DFT results

formula  space group  system  theory  remark  result  expt.
Cs2Au3  #71  -  r2SCAN+rVV10  -  volume 30.6 Å³/atom  -
zinc-blende tin carbide  -  -  vdW-DF-cx  -  volume 16.1 Å³/atom  -
half-Heusler TiRuSb  F-43m  -  r²SCAN  -  net moment 0.29 μB/atom  -
CaPdIn4  Cmcm  -  r²SCAN  -  volume 23.6 Å³/atom  -
LiYTe2  R-3m  -  PBEsol  -  lowest optical phonon at the zone centre (negative if imaginary) 93.46 cm⁻¹; mean electronic relative permittivity 9.143; mean linear thermal expansion coefficient at 300 K 21.57 10⁻⁶/K; thermal expansion coefficient across the c axis at 300 K 18.96 10⁻⁶/K; thermal expansion coefficient along the c axis at 300 K 26.81 10⁻⁶/K; mean Grüneisen parameter at 300 K 1.602  -
Na2ZnSiTe4  I-4  -  r2SCAN+rVV10  -  energy of formation -0.59 eV/atom  -
(111) HfIr3 surface  #221  d_slab = 9.1 Å  PBEsol  -  mean distance to the nearest neighbour 2.715 Å; distance between the film's outermost nuclei 6.742 Å; shortest distance between two atoms 2.699 Å  -
Mg2InAsI4  #156  -  optB86b-vdW  -  net moment 0.00 μB/atom  -
Sr3MnO5  #123  -  r2SCAN+U  -  density 5.30 g/cm³; energy above competing phases 5 meV/atom  -
Y6Ir2Al  Immm  no spin  r²SCAN  -  density 6.76 g/cm³; cohesive energy 5.35 eV/atom; states at Fermi level 0.699 per eV per atom  -
rock-salt sodium chloride  -  -  PBE  -  computed smallest direct gap 5.159 eV  band gap = 8.5 eV (NaCl structure, approximate value)
RbOH (rubidium hydroxide)  #57  -  r²SCAN  -  density 3.42 g/cm³; energy above competing phases 20 meV/atom; cohesive energy 3.36 eV/atom  RbOH (P21/m): density = 3.2 g/cm³ (298 K)
Bi2CoRhO6  #12  -  r²SCAN  -  density 8.33 g/cm³; energy above competing phases 84 meV/atom; cohesive energy 4.31 eV/atom  -
AgMnRuBr6  P312  -  r2SCAN+U+rVV10  -  density 5.13 g/cm³; energy above competing phases 26 meV/atom  -
CaHF  Pnma  -  HSE06  -  computed least direct gap 6.05 eV  -
molybdenum borosilicide (T2)  -  -  PBE  -  shear modulus 143 GPa; Young's modulus 364 GPa  shear modulus = 151 GPa (single crystal, isotropic average of single-crystal elastic constants), Young's modulus = 383 GPa
tetragonal germanium dioxide  -  -  PBE0  -  computed band gap 4.55 eV  band gap = 4.68 eV (rutile, 10 K, optical absorption)
SrPbNb2O6  #121  -  MACE-MPA-0 (machine-learned potential)  without LO-TO splitting  top optical phonon 596 cm-1  -
LiLuO2  I41/amd  -  r²SCAN  -  bulk modulus 112 GPa  -
GaAlP2  #115  (110)-plane biaxial strain: +3.6%  LDA  -  mean electron mass 0.33 m_e  -
AgAlF5  #15  -  r²SCAN  -  density 4.24 g/cm³; energy above competing phases 61 meV/atom; cohesive energy 4.27 eV/atom  -
HfNiGe  #216  same cell size and shape as TiNiGe  PBE  -  largest spin moment on one atom 0.000 μB  -
Li3Fe2O5  C2/m  -  r2SCAN+U  -  volume 8.8 Å³/atom  -
LiZnI3  C2221  -  r2SCAN+rVV10  -  bulk modulus 14 GPa  -